When ScLaSe3 [P21/m] is calculated with DFT-PBEsol, the electron band mass is 0.80 m₀.
When CaMg2ZnBi2N6 [P1] is calculated with DFT-PBEsol (remark: doubtful: the gap is so narrow that the bands may be inverted), the electron band mass is 0.08 m₀.
When LiZrNO [Pmmn] is calculated with DFT-r2SCAN, the electron band mass is 0.72 m₀.
We ran r²SCAN+U on Cr2O3 [R-3, no. 148] and found that its electron band mass is 2.80 m₀.
We ran r²SCAN+rVV10 on Rb2ThI5Br [I4mm, no. 107] and found that its electron band mass is 2.40 m₀.
We ran DFT (LDA) on CaNiF6 [R-3, no. 148] and found that its electron band mass is 4.11 m₀.
We ran r²SCAN+rVV10 on Rb3Ac2PuS6 [C2/m] and found that its electron band mass is 47.00 m₀.
When Na2BaGeTe4 [I-42m, no. 121] is calculated with r²SCAN+rVV10, the electron band mass is 0.33 m₀.
We ran r²SCAN+D3(BJ) on wurtzite ZnS (under +1.2% shear between [1-100] and [11-20]) and found that its electron band mass is 0.20 m₀. When unstrained ZnS (P63mc) is measured, the electron mass is 0.28 m_e (experimental value quoted from Madelung's 1992 compilation).
We ran DFT-r2SCAN on RbLiCrO4 [P31c, no. 159] and found that its electron band mass is 11.00 m₀.
When tetragonal LaOF [P4/nmm, no. 129] is calculated with DFT-r2SCAN, the electron band mass is 3.30 m₀.
We ran DFT-PBEsol on Y6ScGaN8 [P2/m] (-1.5% biaxial strain in the (001) plane) (remark: doubtful: the gap is so narrow that the bands may be inverted) and found that its electron band mass is 0.15 m₀.
When C16H15NOS [P1, no. 1] is calculated with r²SCAN+rVV10, the electron band mass is 3.50 m₀.
When Ga2S3 [Cm] (-0.8% uniaxial strain along [001]) is calculated with LMBJ, the electron band mass is 0.48 m₀.
We ran DFT-PBEsol on Ag2GeS3 [P21/c, no. 14] and found that its electron band mass is 0.16 m₀.
When KCuGaF6 [P21/c, no. 14] is calculated with DFT-r2SCAN, the electron band mass is 18.00 m₀.
When SnHg3S4 [P-43m, no. 215] is calculated with DFT-PBEsol (remark: doubtful: the gap is so narrow that the bands may be inverted), the electron band mass is 0.28 m₀.
We ran DFT-r2SCAN on NaZnHSe [R-3m, no. 166] and found that its electron band mass is 0.22 m₀.
When Ba2TiGe2O8 [P4bm] is calculated with DFT-r2SCAN, the electron band mass is 3.90 m₀.
We ran r²SCAN+rVV10 on AsO2 [Pnma, no. 62] and found that its electron band mass is 1.00 m₀.
We ran DFT-r2SCAN on Tl2HfF6 [P-3m1, no. 164] and found that its electron band mass is 0.62 m₀.
When ZnMnO(AsO4) [Pnma, no. 62] is calculated with r²SCAN+U, the electron band mass is 1.20 m₀.
When SrCrO4 [I41/amd, no. 141] is calculated with DFT-r2SCAN, the electron band mass is 1.60 m₀.
We ran r²SCAN+rVV10 on Se2S [P1, no. 1] and found that its electron band mass is 1.40 m₀.